Formula & Space group & Theory & ΔEf [eV atom⁻¹] & experiment \\
\hline
Li₃NiMn₂O₆ & C2, no. 5 & r2SCAN+U & -2.01 & - \\
ZnAl2S4 & I-42m & DFT-r2SCAN & -1.19 & - \\
Rb₂U₂O₇ & C2/m, no. 12 & DFT-r2SCAN & -3.02 & Rb2U2O7 (phase not stated): formation enthalpy = -3232 kJ/mol (298.15 K, solution calorimetry) \\
Hf₄Ni₅Sn₄ & R3m, no. 160 & DFT-PBEsol & -0.60 & - \\
NbSBr & R3m & optB86b-vdW & -1.12 & - \\
Ge₂As₂Te₅ & P3̄m1, no. 164 & optB86b-vdW & -0.04 & - \\
LaZn₅ & P6/mmm, no. 191 & PBEsol+D3(BJ) & -0.31 & formation enthalpy = -188.4 kJ/mol, or -0.3254 eV/atom (powder, 298 K, solution calorimetry in liquid tin) \\
CsIrSe₂ & R3̄m, no. 166 & DFT-PBE & -0.57 & - \\